Crystal, Symmetry, Case, Method, Remark, Result, measured
monoclinic C14H10Cl4, "P21, no. 4", -, hybrid DFT (HSE06), -, calculated smallest direct gap 4.76 eV; calculated SOC-corrected band gap 4.73 eV, -
orthorhombic NaNiPaSe3, "Cmcm, no. 63", -, hybrid DFT (HSE06), -, calculated smallest direct gap 1.37 eV; calculated SOC-corrected band gap 1.20 eV; calculated min. direct gap (incl. SOC) 1.28 eV, -
C24H30N4NiO2, P-1, -, hybrid DFT (HSE06), -, calculated smallest direct gap 3.45 eV; calculated SOC-corrected band gap 3.45 eV, -
tetragonal Hf2TiO6, "P42/mnm, no. 136", -, hybrid DFT (HSE06), -, calculated smallest direct gap 4.36 eV; calculated SOC-corrected band gap 4.31 eV; calculated min. direct gap (incl. SOC) 4.35 eV, -
tetragonal Ag5(AsO4)Se, "P4/nmm, no. 129", -, hybrid DFT (HSE06), -, calculated smallest direct gap 1.48 eV; calculated SOC-corrected band gap 1.11 eV, -
tetragonal ZnGa2SnP4, "I-4, no. 82", -, hybrid DFT (HSE06), -, calculated smallest direct gap 1.89 eV, -
AsF5, P63/mmc, -, hybrid DFT (HSE06), -, calculated smallest direct gap 7.27 eV, -
rhombohedral GaSe, "R-3m, no. 166", -, hybrid DFT (HSE06), -, calculated smallest direct gap 2.61 eV; calculated density 3.54 g cm⁻³, "GaSe (2H epsilon layered hexagonal, P-6m2): smallest direct gap = 2.02 eV (300 K, optical absorption); GaSe (phase not stated): density = 5.03 g/cm³ (298 K)"
AgAsF6, P-31c, -, hybrid DFT (HSE06), -, calculated smallest direct gap 4.46 eV; calculated SOC-corrected band gap 4.36 eV, -
T′-phase Pr2CuO4, -, -, hybrid DFT (HSE06), 4f levels left out, calculated smallest direct gap 2.68 eV, -
tetragonal Tl4PbTe3, "I4/mcm, no. 140", cell and ions relaxed in r2SCAN+rVV10, CAM-B3LYP, -, calculated smallest direct gap 2.50 eV, "band gap = 0.19 eV (tetragonal, single crystal, ellipsometry / UV-vis diffuse reflectance)"
monoclinic KBiGeS4, "P21/c, no. 14", -, hybrid DFT (HSE06), -, calculated smallest direct gap 2.70 eV; calculated SOC-corrected band gap 2.16 eV; calculated min. direct gap (incl. SOC) 2.30 eV, -
orthorhombic Tb2TiO5, -, -, hybrid DFT (HSE06), 4f levels left out, calculated smallest direct gap 5.28 eV, -
(NH4)3RbSn4Cl8F4, P1, -, HSEsol, -, calculated smallest direct gap 3.89 eV; calculated SOC-corrected band gap 3.72 eV; calculated density 2.81 g cm⁻³; signed distance to the hull of all other phases (positive above) 12 meV per atom, -
Cd2ZnAsI3, Pm, -, hybrid DFT (HSE06), -, calculated smallest direct gap 1.86 eV; calculated SOC-corrected band gap 1.82 eV; calculated min. direct gap (incl. SOC) 1.82 eV, -
tetragonal AmOCl, "P4/nmm, no. 129", -, hybrid DFT (HSE06), -, calculated smallest direct gap 2.26 eV, -
trigonal In2N2HCl, "P-3m1, no. 164", -, HSE06+D3, -, calculated smallest direct gap 1.52 eV; calculated SOC-corrected band gap 1.51 eV; calculated density 5.54 g cm⁻³; signed distance to the hull of all other phases (positive above) 68 meV per atom, -
rhombohedral Cs5Rb3F8, "R-3m, no. 166", -, hybrid DFT (HSE06), -, calculated smallest direct gap 7.27 eV; calculated SOC-corrected band gap 7.21 eV, -
tetragonal Tl2NbOF5, "I4mm, no. 107", -, r2SCAN+rVV10, -, calculated smallest direct gap 4.08 eV; calculated SOC-corrected band gap 3.86 eV, -
rhombohedral Na3Tl2I5, "R-3m, no. 166", -, hybrid DFT (HSE06), -, calculated smallest direct gap 3.60 eV; calculated SOC-corrected band gap 3.15 eV; calculated min. direct gap (incl. SOC) 3.26 eV, -
Sb2TeSe2, R-3m, -, GW (G0W0 from r2SCAN), -, calculated smallest direct gap 0.70 eV; Z_VBM 0.75; quasiparticle weight at the conduction band minimum 0.77; calculated SOC-corrected band gap 0.45 eV; calculated min. direct gap (incl. SOC) 0.45 eV, -
Li2MnO2, P-3m1, -, hybrid DFT (HSE06), -, calculated smallest direct gap 4.38 eV, -
orthorhombic Cs2LiInBi2, "Ibam, no. 72", -, hybrid DFT (HSE06), -, calculated smallest direct gap 0.89 eV; calculated SOC-corrected band gap 0.16 eV; calculated min. direct gap (incl. SOC) 0.28 eV, -
TlFe2S3, P21/m, -, hybrid DFT (HSE06), -, calculated smallest direct gap 2.29 eV; calculated SOC-corrected band gap 2.26 eV, -
rhombohedral K4RaU3O12, "R-3m, no. 166", -, hybrid DFT (HSE06), -, calculated smallest direct gap 4.04 eV; calculated SOC-corrected band gap 3.28 eV; calculated min. direct gap (incl. SOC) 3.28 eV, -
metacinnabar (HgS), -, -, B3LYP, -, calculated smallest direct gap 0.42 eV; calculated density 7.01 g cm⁻³, "density = 7.7 g/cm³ (metacinnabar (α', cubic)); HgS (F-43m): optical gap = 0.54 eV (film, absorption edge from transmission and reflection)"
Be3PoTe2, Imm2, -, hybrid DFT (HSE06), -, calculated smallest direct gap 2.72 eV, -
orthorhombic PbGeTeSe, "Pmn21, no. 31", -, hybrid DFT (HSE06), -, calculated smallest direct gap 1.08 eV, -
orthorhombic BaSi2B2O8, "Pnma, no. 62", -, hybrid DFT (HSE06), -, calculated smallest direct gap 7.55 eV; calculated SOC-corrected band gap 7.53 eV, -
monoclinic Y7ScO12, "C2/c, no. 15", -, hybrid DFT (HSE06), -, calculated smallest direct gap 5.54 eV; calculated SOC-corrected band gap 5.54 eV, -
TlRe3Br10, C2/m, -, r2SCAN+rVV10, -, calculated smallest direct gap 0.86 eV; calculated SOC-corrected band gap 0.82 eV, -
SrZnO2, I-42d, -, DFT (r2SCAN), -, calculated smallest direct gap 2.52 eV, "SrZnO2 (Pnma): band gap = 3.95 eV (nanostructure, optical absorption edge)"